Calculated properties

When hexagonal InW3O9 [P6mm] is calculated with PBEsol, the V/N is 14.0 Å³ per atom. Measurements on CaHBr (P4/nmm) find a volume of 19.62 Å³/atom (diffraction). When tetragonal CaHBr [P4/nmm] is calculated with optB86b-vdW, the V/N is 19.2 Å³ per atom. We ran r2SCAN on Ti2AlAg [P4/mmm] and found that its V/N is 16.4 Å³ per atom. We ran PBEsol on cubic Pb5Sn3Rh4 [P-43m] (-1.2% [110] uniaxial strain) and found that its V/N is 22.7 Å³ per atom. We ran PET-OMat-S (machine-learned potential) on tetragonal RhRuHf2 [P4/mmm] (m/n superlattice, m = 1, n = 1) and found that its V/N is 17.2 Å³ per atom. We ran r2SCAN on orthorhombic InY2SbO7 [Imma] and found that its V/N is 12.9 Å³ per atom. Experimentally, VPd3 (I4/mmm) has a volume of 14.34 Å³/atom (diffraction). We ran PBEsol on D022 VPd3 [I4/mmm] and found that its V/N is 14.0 Å³ per atom. When orthorhombic Y2Te3S2 [Cmcm] is calculated with r2SCAN, the V/N is 26.5 Å³ per atom. We ran AM05 on rhombohedral CuK3C4N4 [R3c] and found that its V/N is 19.6 Å³ per atom. We ran r2SCAN on tetragonal Al2RuZr [P4/mmm] and found that its V/N is 16.2 Å³ per atom. When rhombohedral Bi3Sn2Sc [R-3m] is calculated with r2SCAN+rVV10, the V/N is 30.2 Å³ per atom. When monoclinic ThBaRb2S4 [P2/m] is calculated with PBEsol, the V/N is 31.1 Å³ per atom. We ran HSE06 on hexagonal Sc2Mg2O5 [P63/mmc] and found that its V/N is 12.2 Å³ per atom. We ran r2SCAN on monoclinic PbLi2GeSe2S2 [C2] and found that its V/N is 22.8 Å³ per atom. When Y5SiBi2 [Pnma] is calculated with r2SCAN+rVV10, the V/N is 27.7 Å³ per atom. Experimentally, ZnGeAs2 (I-42d) has a volume of 22.40 Å³/atom (diffraction). We ran WC on chalcopyrite ZnGeAs2 and found that its V/N is 23.1 Å³ per atom. When tetragonal CuMgSTe [P4/mmm] is calculated with AM05, the V/N is 19.8 Å³ per atom. When ZnFeO2 [Pmmm] is calculated with PBEsol, the V/N is 9.7 Å³ per atom. We ran SevenNet-l3i5 (machine-learned potential) on orthorhombic Ga5NiMoTi [Pmm2] and found that its V/N is 14.9 Å³ per atom. We ran HSE06 on Y2AsPO6 [R3m] and found that its V/N is 17.2 Å³ per atom. We ran r2SCAN on AlB2-type NbB2 and found that its V/N is 9.2 Å³ per atom. We ran PET-OMAD-S (machine-learned potential) on tetragonal AgCuCa10 [I4/mmm] and found that its V/N is 34.3 Å³ per atom. When orthorhombic HfSr7N6 [Pbcn] is calculated with r2SCAN, the V/N is 20.1 Å³ per atom. We ran vdW-DF-C09 on IrRu3 [Imm2] and found that its V/N is 13.6 Å³ per atom. We ran WC on rhombohedral ordered Cd0.2Zn0.8S0.6Te0.4 [R3m] (at p = 4 GPa) and found that its V/N is 22.8 Å³ per atom. We ran r2SCAN on La8FeAg2 [C2/m] and found that its V/N is 31.2 Å³ per atom. We ran SevenNet-l3i5 (machine-learned potential) on monoclinic CdLi2SiSe3Te [Cm] (at p = 0.5 GPa) and found that its V/N is 25.8 Å³ per atom. When tetragonal GaZnIr2 [I4/mmm] is calculated with r2SCAN, the V/N is 13.6 Å³ per atom. When monoclinic PtPd2Mg8 [C2/m] is calculated with r2SCAN, the V/N is 18.5 Å³ per atom. When MgCdRh8Zn4Ge2 [I4/mmm] is calculated with PBEsol, the V/N is 13.7 Å³ per atom. We ran r2SCAN+U on triclinic Co2CuRb4O7 [P-1] and found that its V/N is 19.5 Å³ per atom. When M-fergusonite NbLuO4 is calculated with SCAN+rVV10, the V/N is 11.7 Å³ per atom.